{"compound": "B2 CoAl", "method": "PBEsol", "average linear CTE at 300 K [ppm/K]": 9.194, "average Grüneisen parameter at 300 K": 1.677, "heat capacity at 300 K under constant pressure [J/(mol K)]": 43.92, "entropy at 298.15 K [J/(mol K)]": 42.66, "experiment": "standard entropy = 54.4 J/(mol K) (cubic, 298 K)"}
{"compound": "chalcopyrite CuGaSe2", "space_group": "I-42d", "method": "PBEsol", "average linear CTE at 300 K [ppm/K]": 7.840, "average Grüneisen parameter at 300 K": 0.908, "heat capacity at 300 K under constant pressure [J/(mol K)]": 95.00, "entropy at 298.15 K [J/(mol K)]": 144.88, "experiment": "linear thermal expansion coefficient = 13.1 10⁻⁶/K (in the basal plane, 295 K)"}
{"compound": "TiGa3N4", "space_group": "Pm-3m", "method": "PBEsol", "average linear CTE at 300 K [ppm/K]": 11.60, "average Grüneisen parameter at 300 K": 2.234, "heat capacity at 300 K under constant pressure [J/(mol K)]": 166.56, "entropy at 298.15 K [J/(mol K)]": 161.44}
{"compound": "B2AsP", "space_group": "P-4m2", "method": "PBEsol", "average linear CTE at 300 K [ppm/K]": 3.426, "average Grüneisen parameter at 300 K": 0.755, "heat capacity at 300 K under constant pressure [J/(mol K)]": 63.92, "entropy at 298.15 K [J/(mol K)]": 51.24}
{"compound": "Be2PN3", "space_group": "Cmc2_1", "method": "PET-OMAD-S (machine-learned potential)", "average linear CTE at 300 K [ppm/K]": 3.833, "average Grüneisen parameter at 300 K": 0.953, "heat capacity at 300 K under constant pressure [J/(mol K)]": 75.24, "entropy at 298.15 K [J/(mol K)]": 40.866, "experiment": "linear thermal expansion coefficient = 6.5 10⁻⁶/K (323 to 1173 K, high-temperature powder X-ray diffraction under Ar)"}
{"compound": "calcite-type ScBO3", "method": "r2SCAN", "average linear CTE at 300 K [ppm/K]": 4.522, "average Grüneisen parameter at 300 K": 0.893, "heat capacity at 300 K under constant pressure [J/(mol K)]": 78.55, "entropy at 298.15 K [J/(mol K)]": 66.35, "experiment": "linear thermal expansion coefficient = 1.24 10⁻⁶/K (calcite type, in the basal plane, 298 K)"}
{"compound": "chalcopyrite AgAlSe2", "method": "r2SCAN", "average linear CTE at 300 K [ppm/K]": 5.787, "average Grüneisen parameter at 300 K": 0.660, "heat capacity at 300 K under constant pressure [J/(mol K)]": 92.72, "entropy at 298.15 K [J/(mol K)]": 151.28}
{"compound": "Lu2Si2O7", "space_group": "C2/m", "method": "PBEsol", "average linear CTE at 300 K [ppm/K]": 1.332, "average Grüneisen parameter at 300 K": 0.263, "heat capacity at 300 K under constant pressure [J/(mol K)]": 190.6, "entropy at 298.15 K [J/(mol K)]": 197.9, "experiment": "linear thermal expansion coefficient = 5.4 10⁻⁶/K (polycrystal, 295 to 1523 K, dilatometry up to 1250 °C)"}